Computed values

Crystal	Space group	Case	Functional	Remark	Result	lab value
AlB2-type scandium diboride	-	pressure: 6 GPa	DFT (r2SCAN)	-	resistivity ρ at 300 K 7.9 μΩ-cm	ScB2 (P6/mmm) at ambient pressure: resistivity 15 μΩ cm (295 K)
GdMnNiB6	Imm2	-	DFT (r2SCAN)	-	maximum magnetic moment on an individual atom 6.98 μB; magnetisation μ0M 0.71 T; absolute spin polarisation at the Fermi level 70 %; energy advantage of parallel spin alignment over the best alternative arrangement -28.6 meV per magnetic atom	-
LiPdAl2	Fm-3m	-	DFT (PBEsol)	-	mean atomic volume 13.8 A^3/atom	volume 13.81 Å³/atom (diffraction)
Nb2MoRu	P4/mmm	-	DFT (r2SCAN)	without LO-TO splitting	highest Γ-point phonon frequency 266 1/cm	-
crystal of GaAs with zinc doping of 10^20.44 per cm³, thermally annealed at 550 °C following 1000 °C growth at anion share 0.69 under hydrogen at 10^−1 bar	-	-	r²SCAN	in holes, at the solubility limit	common logarithm of the doping limit per cubic centimetre 20.83	-
CdI2-type cobalt(IV) oxide	-	two-dimensional structure, thickness 1 layer	r²SCAN+D3(BJ)	-	cleaving energy 0.36 J/m²	-
AlSn2TaO6	R3	-	hybrid DFT (HSE06)	-	calculated electronic band gap 3.45 eV	-
AgZnAl	Pnma	-	DFT (r2SCAN)	-	E_f -0.01 eV atom⁻¹	-
K2PtBr6	P4/mnc	-	hybrid DFT (HSE06)	-	calculated direct band gap 2.32 eV	-
ScOCl (scandium oxide chloride)	P4/nmm	-	r²SCAN+D4	-	net magnetization 0.00 μB per atom	-
GeSi7	P-4m2	-	DFT (PBEsol)	-	incompressibility 91 GPa	-
rock-salt nickel monohydride	-	-	DFT (PBE)	-	D(E) averaged from about 0.2 eV below to about 0.2 eV above EF 0.420 states/eV per atom; mean magnitude of the group velocity on the Fermi surface 4.071 10⁵ m/s; modulus of rigidity (Hill average) 67.30 GPa; polycrystalline Young's modulus (Hill) 181.5 GPa; elastic constant C11 272.6 GPa; elastic constant C12 163.3 GPa	-
MgZnO2	P-6m2	-1% biaxial strain in the (0001) plane	DFT (PBEsol)	-	incompressibility 150 GPa	-
TiCuP	Pnma	-	DFT (r2SCAN)	-	logarithmically averaged phonon energy ħω_log 26.2 meV; r2SCAN-calculated λ × mean-squared phonon energy 133 meV²	-
AgYS2	Fd-3m	-	hybrid DFT (HSE06)	-	calculated direct band gap 3.32 eV	-
(H3O)Cl2	C2/m	-	r²SCAN+D4	-	calculated electronic band gap 3.28 eV	-
KBa2GdO4	P-421c	-	r²SCAN+rVV10	the magnetic order is undecided	net magnetization 0.88 μB per atom	-
KI3Br2	P2_1/m	-	DFT (r2SCAN)	-	D_calc 3.55 g/cm^3; energy above the convex hull of competing phases 19 meV atom⁻¹; crystal binding energy relative to isolated atoms 1.91 eV atom⁻¹	-
Sr3SiO4I2	C2/c	-	DFT (PBE)	-	net magnetization 0.00 μB per atom	-
Li2ZnH4	Fd-3m	-	DFT (r2SCAN)	-	mean atomic volume 8.6 A^3/atom	-
NaCuZn3Te4	P6_3mc	-	HSE06+D3	-	E_f -0.50 eV atom⁻¹	-
Ba2Co2O5	P2_1/c	-	r²SCAN+U	-	D_calc 5.52 g/cm^3	-
LaBi3As4	Pm-3m	-	r²SCAN+rVV10	-	mean atomic volume 27.6 A^3/atom	-
Ga4As3Sb	Cm	-	DFT (r2SCAN)	-	D_calc 5.361 g/cm^3; average nearest-neighbor distance ⟨dNN⟩ 2.478 Å; a-axis lattice constant 13.45 Å; unit-cell edge length b 8.155 Å; c 9.751 Å; interaxial angle β in the conventional cell 133.6 °	-